When CuMoSbO6 [P42nm] is calculated with r2SCAN+U, the mass density is 6.32 g/cc.

We ran r2SCAN on tetragonal BaSr2Cu2 [P4/mbm, no. 127] and found that its N_5d(E_F) of Ba in states/(eV·Ba atom) is 0.94, its N_4d(E_F) of Sr in states/(eV·Sr atom) is 0.45 and its N_3d(E_F) of Cu in states/(eV·Cu atom) is 0.037.

In the lab, Fe (Im-3m) shows a saturation moment per atom of 2.217 μB. We ran r2SCAN+rVV10 on bcc iron [Im-3m, no. 229] and found that its magnetization M is 2.6 Bohr magnetons per atom.

We ran r2SCAN on a (110) slab of monoclinic La3Ag4Sn2Ge2 [C2/m, no. 12] (thickness t = 12.9 Å) and found that its density of electronic states g(E) within roughly 0.2 eV on either side of the Fermi level is 0.556 states/eV per atom.

We ran r2SCAN+rVV10 on Rb2Mn3S4 [Ibam] and found that its magnetization M is 0.0 Bohr magnetons per atom.

When monoclinic Li2TeS3 [P21/c, no. 14] is calculated with r2SCAN, the dimensionless Fröhlich coupling strength for electrons is 1.21, the polaron binding energy for electrons is 45 meV, the electron effective mass including polaronic renormalisation is 0.44 m_0, the hole Fröhlich coupling constant is 1.12, the h⁺ polaron binding energy is 41 meV and the polaron-renormalised hole mass is 0.59 m_0.

When trigonal Mg5ZnSb2As2 [P3m1, no. 156] (temperature: 300, bands: hse06, carriers: electrons, doping: 19) is calculated with phonons at Γ and the response to a field (r2SCAN), the static permittivity entered in the AMSET transport calculation is 26.9 and the effective polar optical phonon energy is 27 meV.

We ran PET-OMAD-S (machine-learned potential) on Zn2AsN3 [Cmc21] and found that its bulk modulus is 159 GPa.

We ran r2SCAN on tetragonal Pd12Cu3Ga [P4/mmm, no. 123] and found that its resistivity–mean free path product along the worst axis is 8.54 ×10⁻¹⁶ Ω m².

In experiments on WMoSe2S2 (alloy, P63/mmc), the optical gap is 1.74 eV (nanostructure, UV-Vis absorbance). We ran HSE06 on orthorhombic WMoSe2S2 [Pmc21, no. 26] and found that its calculated direct gap E_g^dir is 1.87 eV.

When a missing O atom in orthorhombic Sr2ZnPdO5 [Cmc21, no. 36] (Wyckoff position 4a (0, 0.36, 0.68)) is calculated with HSE06 (remark: further charges may be stable), the (+1/0) charge transition level above the VBM is 0.92 eV and the (+1/0) charge transition level below the CBM is 1.00 eV.

When monoclinic CsKTl2O2 [Cm, no. 8] is calculated with r2SCAN, the calculated direct gap E_g,dir is 1.985 eV.

When monoclinic Ge3Si [P21/m, no. 11] (ε_biax = +1% in the (001) plane) is calculated with CHGNet 0.3.0 (machine-learned potential), the lowest optical phonon frequency at Γ (imaginary shown as negative) is 16.37 cm^-1.

We ran r2SCAN+rVV10 on cobalt (100) [Fm-3m] grown on NbPd3 (001) [I4/mmm] and found that its separation work is 4.55 J m⁻², its closest atomic contact across the interface is 2.46 angstrom and its ΔΦ (film relative to the substrate) is -0.30 eV.

We ran r2SCAN on Li6Hf2O7 [C2/c] and found that its EFG tensor eigenvalue V_zz for Hf is -7.30 ×10²¹ V/m², its Hf quadrupolar asymmetry parameter η_Q is 0.08, its magnitude of the Hf quadrupole coupling constant is 594 MHz and its maximum hafnium nuclear quadrupole resonance (NQR) frequency is 127 MHz.

When monoclinic SrFePuO5 [C2/c, no. 15] is calculated with r2SCAN+U, the m*_DOS (electrons) is 24 m_0, the effective conduction band density of states (300 K) is 3e+21 cm⁻³, the splitting between the lowest CB and the next like-spin CB is 0.00 eV, the valence-band hole effective mass is 4.4 m_0, the m_dh* is 5.2 m_0 and the hole effective density of states (Nv) at room temperature is 3e+20 cm⁻³.

We ran r2SCAN on monoclinic La6Ag2C [P21/c, no. 14] and found that its EFG tensor eigenvalue V_zz for Ag is 6.66 ×10²¹ V/m², its Ag quadrupolar asymmetry parameter η_Q is 0.17, its EFG tensor eigenvalue V_zz for C is 0.22 ×10²¹ V/m² and its C quadrupolar asymmetry parameter η_Q is 0.66.

We ran r2SCAN on La3BeVS7 [P63] (at 300 K) and found that its upper cut-off frequency enclosing 50% of the integrated spectral thermal conductivity κ(ω) for 100 nm grains is 44 cm^-1 and its upper cut-off frequency enclosing 90% of the integrated spectral thermal conductivity κ(ω) for 100 nm grains is 176 cm^-1.

When Co substituting for Pd (site 2 of 4) in Pd9AgBi2 [P4/mmm] (1 in 18) is calculated with r2SCAN (remark: doubtful), the substitutional energy is 1.0 eV.

We ran r2SCAN on ilmenite-type zinc metatitanate [R-3, no. 148] and found that its average volume per atom is 10 Å³/atom.

When CuAu4Zn7 [P-1] is calculated with r2SCAN, the mean Cu Bader volume is 13.3 Å³, the mean Au Bader volume is 19.9 Å³ and the mean Zn Bader volume is 12.5 Å³.

When a (010) slab of monoclinic CsCo3O6 [C2/m, no. 12] (thickness t = 8.4 Å) is calculated with HISS, the calculated band gap E_g is 2.5 eV.

We ran r2SCAN on cubic V6CrAl [Pm-3, no. 200] and found that its logarithmic volume derivative of the magnetic moment is 5.02 and its incompressibility K is 167 GPa.

When cubic MoGa4 [Im-3m, no. 229] is calculated with r2SCAN, the 11 component of the elastic stiffness tensor in Voigt notation is 161 GPa, the 12 component of the elastic stiffness tensor in Voigt notation is 67.4 GPa and the 44 component of the elastic stiffness tensor in Voigt notation is 87.4 GPa.